We ran DFT (r2SCAN) on YGeF7 (space group P21/c) and found that its conduction-band density-of-states effective mass is 0.84 m₀, its effective density of states for electrons at T = 300 K is 1.9e+19 cm^-3, its energy separation between the two lowest conduction bands is 0.54 eV, its hole mass is 25 m₀, its density of states effective mass of holes is 18 m₀ and its valence-band effective DOS at 300 K is 1.9e+21 cm^-3.

When Co2 Fe1 N1 Ni1 (space group P4/mmm) is calculated with hybrid DFT (HSE06), the E_form is -0.12 eV/atom.

We ran rVV10 on H3 K1 O6 Se2 (space group Pbcn) and found that its E_form is -1.11 eV/atom. Measurements on it find a formation enthalpy of -1329.1 kJ/mol (polycrystal, 298.15 K, solution calorimetry).

We ran DFT (r2SCAN) on In1 Ni2 Tb2 (space group P4/mbm) and found that its absorption cross section per particle volume (C_abs/V) for a small sphere immersed in water, 400 to 700 nm is 18 μm²/μm³ and its absorption cross section per particle volume (C_abs/V) for a small sphere immersed in water, 700 to 1350 nm is 5.4 μm²/μm³.

When hcp Co is calculated with DFT (PBEsol), the theoretical density is 9.474 g/cm^3, the average nearest-neighbor distance ⟨dNN⟩ is 2.434 Å, the lattice parameter a is 2.455 Å, the length of lattice vector c is 3.959 Å and the mean distance d_avg of the 12 nearest atoms from the Co site is 2.445 Å. Experimentally, Co (P63/mmc) has a density of 8.9 g/cm³ (hexagonal, 298 K) and a = 2.5, c = 4.1 Å (hexagonal).

We ran hybrid DFT (HSE06) on KGeH2F8 (space group P-1) and found that its largest unsigned sphere-projected magnetic moment among fluorine sites is 0.47 μ_B.

We ran rev-vdW-DF2 on Bi2 Pb2 S5 (space group P-3m1) (P-3m1 configuration, 29% heteroatomic pairs) and found that its lattice parameter a is 4.107 Å, its length of lattice vector c is 16.17 Å, its theoretical density is 6.982 g/cm^3 and its average nearest-neighbor distance ⟨dNN⟩ is 2.866 Å. In experiments on Bi2 Pb2 S5 (cosalite, Pnma), the density is 6.76 g/cm³.

When Cl5 Cs1 Pb2 (space group Immm) is calculated with HSEsol, the calculated band gap Eg is 4.20 eV. In the lab, Cl5 Cs1 Pb2 (tetragonal layered, I4/mcm) shows an optical gap of 4.27 eV (optical absorption).

When a film of rock-salt KF(100) on orthorhombic LaOS(110) is calculated with r2SCAN+rVV10 with HSE06 band edges, the valence band step from the substrate to the film is -4.90 eV and the conduction band step from the substrate to the film is 0.988 eV.

We ran DFT (r2SCAN) on Cu3 O16 W4 Zn1 (space group P1) and found that its stiffness coefficient c45 is 4.5 GPa, its stiffness coefficient c46 is 2.2 GPa and its stiffness coefficient c56 is 1.3 GPa.

We ran DFT (r2SCAN) on H2 In1 O14 Rb3 Si5 (space group Cc) and found that its minimum hydrogen–oxygen bond distance d_min is 0.97 Å, its minimum silicon–oxygen bond distance d_min is 1.58 Å, its minimum indium–oxygen bond distance d_min is 2.14 Å and its minimum rubidium–oxygen bond distance d_min is 2.84 Å.

When La6 Mo1 O12 (space group R-3) is calculated with DFT (r2SCAN), the electron Fröhlich parameter αe is 10.0 and the average energy of the polar longitudinal-optic modes is 65 meV.

When Al2 Co1 Ti6 (space group P-62m) is calculated with DFT (r2SCAN) (remark: metallic, and in good metals electrons carry most of the heat), the bulk/shear modulus ratio is 1.95, the longitudinal speed of sound is 6.73 km s⁻¹, the shear wave velocity is 3.72 km s⁻¹, the average sound speed v_avg is 4.14 km s⁻¹, the Debye temperature is 488 K and the κph,min is 1.2 W/m·K.

We ran DFT (r2SCAN) on V2Ir5Pt (space group Amm2) and found that its density of states at the Fermi level is 0.51 per eV per atom.

We ran DFT (r2SCAN) on Sc2HfIr2 (space group P-3m1) and found that its elastic shear modulus is 56.2 GPa, its Young modulus is 149 GPa, its Poisson's ratio (μ) is 0.33, its theoretical density is 11 g/cm^3, its bulk modulus of elasticity is 143 GPa and its universal anisotropy factor AU is 0.61.

When Cu1 Pd5 (space group Cmmm) is calculated with SCAN+rVV10, the average DOS within approximately ±0.2 eV of the Fermi level is 1.269 states/eV per atom.